Computed values

Sn3Zr5B [No. 193] / PBEsol, Reuss's bound at 300 K / Reuss-averaged bulk modulus at 300 K (PBEsol) 116.9 GPa
CuMg4La [No. 189] / PBEsol, Reuss's bound at 300 K / Reuss-averaged bulk modulus at 300 K (PBEsol) 43.2 GPa
D022 titanium trialuminide / PBEsol, Reuss's bound at 300 K / Reuss-averaged bulk modulus at 300 K (PBEsol) 107 GPa; vs measured: bulk modulus 97 GPa (ultrasonic pulse echo)
V-phase AlSc2Si2 / PBEsol, Reuss's bound at 300 K / Reuss-averaged bulk modulus at 300 K (PBEsol) 103.2 GPa
Cu4PS [No. 123] / PBEsol, Reuss's bound at 300 K / Reuss-averaged bulk modulus at 300 K (PBEsol) 110.6 GPa
SnMgSb2 [No. 115] / PBEsol, Reuss's bound at 300 K / Reuss-averaged bulk modulus at 300 K (PBEsol) 38.4 GPa
PtNiSc2 [No. 225] / PBEsol, Reuss's bound at 300 K / Reuss-averaged bulk modulus at 300 K (PBEsol) 130 GPa
Li4MnZr2Cl12 [Cmmm] / PBEsol, Reuss's bound at 300 K / Reuss-averaged bulk modulus at 300 K (PBEsol) 16.2 GPa